PET-MAD-S 1.6 (machine-learned potential) gives BrCl₅KV in Imm2 (remark: doubtful: the cell and its end members may not have kept one structure) an E_mix (ref. KVCl₆ and KVBr₆, both F4̄3m) of -0.671 meV atom⁻¹. mBJ gives AlGaN₂ in R3m an electron band mass of 0.29 m_0. DFT (r2SCAN) gives Ba3SrRe2O9 in P63/m an electron effective mass in the ab plane of 9.2 m_0 and a m_e* along c of 2.6 m_0. r2SCAN+U+rVV10 predicts that W2OF8 in P1 has an ω_max of 974 cm^-1, a highest Γ-point LO phonon wavenumber of 974 cm^-1, a phonon band center of 316 cm^-1, a Debye temperature θ_D from the average phonon frequency of 606 K, a maximum phonon gap of 142 cm^-1 and an E_ZPE of 58.8 meV atom⁻¹. r2SCAN+rVV10 gives C4H5O3F3 in P-1 an average QTAIM charge of C of 1.04 e, an average QTAIM charge of H of 0.30 e, an average QTAIM charge of O of -1.21 e and an average QTAIM charge of F of -0.68 e. r2SCAN+rVV10 gives FrI₃Mg in P6₃/mmc an in-plane (ab) hole effective mass of 0.96 m_0 and a hole mass parallel to the c-axis of 1.6 m_0. DFT (r2SCAN) predicts that Ce₂MnO₂S₂ in C2/m has a density-of-states mass of conduction electrons of 1.5 m_0, a 300 K effective density of conduction-band states N_C of 4.5e+19 cm^-3, an energy separation to the next conduction band of the same spin of 0.21 eV, a m_h of 36 m_0, a valence band DOS mass of 16 m_0 and an effective DOS N_v (T = 300 K) of 1.6e+21 cm^-3. DFT-PBEsol gives BiPd₈Sn₂ in C2/m (+0.8% uniaxial strain parallel to [100]) a cell volume per atom of 16.6 Å³ per atom. HSE06 + SOC gives conduction-band electrons in tricalcium disilicate in P2₁/c a Seebeck coefficient at 300 K and a carrier concentration of 1e+18 cm⁻³ of -409 μV/K, a Seebeck coefficient at 300 K and a carrier concentration of 1e+19 cm⁻³ of -218 μV/K and a Seebeck coefficient at 300 K and a carrier concentration of 1e+20 cm⁻³ of -70 μV/K. DFT-PBEsol gives Ru₂Sc₃Tl in P4/mmm a D(E) averaged from about 0.4 eV below to about 0.4 eV above E_F of 0.460 states/eV per atom. hybrid DFT (HSE06) predicts that As₂CrMo in Pmc2₁ (at p = 4 GPa) has a cell volume per atom of 14.4 Å³ per atom. DFT (r2SCAN) predicts that PRhS in P2₁3 has an ω_max of 489 cm^-1, a highest Γ-point LO phonon wavenumber of 473 cm^-1, a phonon band center of 306 cm^-1, a Debye temperature θ_D from the average phonon frequency of 586 K, a maximum phonon gap of 22 cm^-1 and an E_ZPE of 56.8 meV atom⁻¹. LAK predicts that gadolinium orthoferrite (GdFeO₃) has a theoretical smallest direct gap of 2.14 eV. As measured, it has a band gap of 2.18 eV (powder, UV-vis diffuse reflectance). r2SCAN+rVV10 gives As₂BaGe in I4̄2d a Ba phonon band center of 76 cm^-1, a Ge phonon band center of 179 cm^-1 and an As phonon band center of 144 cm^-1. r2SCAN + SOC gives O₄PbSiSr in P2₁2₁2₁ a r2SCAN-calculated gap including spin-orbit effects of 3.82 eV. DFT (r2SCAN) gives Co₄Fe₅ in I4/mmm (remark: metallic, and in good metals electrons carry most of the heat) a B/G of 1.80, a longitudinal sound velocity of 6.44 km/s, a sound velocity v_T (shear mode) of 3.64 km/s, a Debye velocity of 4.05 km/s, a Debye temperature θ_D of 535 K and a κ_L,min of 1.5 W/(m K). r2SCAN+rVV10 predicts that NbSeTe in R3m has an electric field gradient V_zz at Nb of -6.47 ×10²¹ V/m², a niobium electric field gradient (EFG) asymmetry parameter of 0.00, an absolute value of the nuclear quadrupole coupling constant of niobium of 50.0 MHz, a position of the highest-frequency peak in the niobium NQR spectrum of 8.34 MHz, an electric field gradient V_zz at Te of -16.0 ×10²¹ V/m² and a tellurium electric field gradient (EFG) asymmetry parameter of 0.00. DFT (r2SCAN) predicts that Ca3Pt2Zn3 in Pnma has a density of states at the Fermi level of 0.39 per eV per atom. DFT (r2SCAN) gives Y2Cu3Zn2 in C2/m an electric field gradient V_zz at Y of -2.47 ×10²¹ V/m², an yttrium electric field gradient (EFG) asymmetry parameter of 0.13, an electric field gradient V_zz at Zn of 1.95 ×10²¹ V/m², a zinc electric field gradient (EFG) asymmetry parameter of 0.02, an absolute value of the nuclear quadrupole coupling constant of zinc of 5.74 MHz and a position of the highest-frequency peak in the zinc NQR spectrum of 1.72 MHz. DFT (r2SCAN) predicts that Zr5MnBi3 in P-62m has a density of states at the Fermi level of 0.54 per eV per atom. DFT (r2SCAN) gives the 121Sb Mössbauer parameters of Au₄SbSr in F4̄3m an isomer shift at Sb nuclei (InSb standard) of -3.34 mm/s and a Sb quadrupole interaction eQV_zz of 0.00 mm/s. DFT-PBEsol gives AlB₄N₅ in Imm2 (remark: doubtful) an electron band mass of 0.40 m_0. DFT (r2SCAN) predicts that Y2Co5Ga2 in R-3m has a bulk modulus of 121 GPa. r2SCAN + SOC gives holes in Ba2HfO4 in I4/mmm a Seebeck coefficient at 900 K and a carrier concentration of 1e+18 cm⁻³ of 821 μV/K, a Seebeck coefficient at 900 K and a carrier concentration of 1e+19 cm⁻³ of 623 μV/K, a Seebeck coefficient at 900 K and a carrier concentration of 1e+20 cm⁻³ of 425 μV/K and a Seebeck coefficient at 900 K and a carrier concentration of 1e+21 cm⁻³ of 230 μV/K. DFT (r2SCAN) predicts that Cs₃O₈RbRe₂ in C2/m has a hull distance of 30 meV atom⁻¹, a crystal binding energy relative to isolated atoms of 4.83 eV/atom, a D_calc of 5.16 g/cm³ and a formation enthalpy with spin-orbit coupling of -1.918 eV/atom. DFT (r2SCAN) gives PtSi3As2 in P1 (at 300 K) a lattice contribution to the thermal conductivity of 24 W/(m K), a lattice thermal conductivity κ_pure of isotopically pure material of 24 W/(m K), a lattice thermal conductivity of a polycrystal with 100 nm grains of 8.3 W/(m K), a lattice contribution to the thermal diffusivity of 13 mm²/s, a heat capacity at constant volume (C_v) of 1.93 MJ/(m³ K) and a heat-capacity-weighted relative anharmonic linewidth (% of phonon frequency) of 0.31. DFT (r2SCAN) gives CuTi₂Zn₃ in Pmm2 a bulk modulus of 121 GPa. r2SCAN+rVV10 with HSE06 band edges predicts that the ZrRu (110) (Pm3̄m)/CsF (100) (Fm3̄m) interface (remark: this method failed a lab check: a barrier's change between two metals on one substrate) has an electron injection barrier of 0.98 eV and a hole injection barrier of 6.37 eV. DFT-PBEsol predicts that CsCl-type rhodium aluminide (biaxially strained by -1% in the (111) plane) has a D(E) averaged from about 0.2 eV below to about 0.2 eV above E_F of 0.282 states/eV per atom, a ⟨v_F⟩ of 5.539 10⁵ m/s, an elastic strain energy of 3.436 meV atom⁻¹ and a mean in-plane stress σ_∥ (positive = tensile) of -4.255 GPa. DFT (r2SCAN) gives the (100) surface of Sr2GdO4 in Pbam (9.2 Å film) a surface energy per unit area of 1.31 J m⁻². r2SCAN+rVV10 gives C14H10N4O3 in P-1 a hull distance of 334 meV atom⁻¹, a crystal binding energy relative to isolated atoms of 5.20 eV/atom and a D_calc of 1.61 g/cm³. DFT (r2SCAN) gives monoclinic FeGeU in P2₁/m a largest spin magnetic moment in an atom-centered sphere of 2.29 μ_B.